DFT results

[BEEF-vdW] Cr3Si-type V₃Ge: elastic tensor component C33 = 254 GPa, elastic tensor component C44 = 49.3 GPa, elastic tensor component C66 = 49.3 GPa [observed: C44 70.3 GPa (300 K)]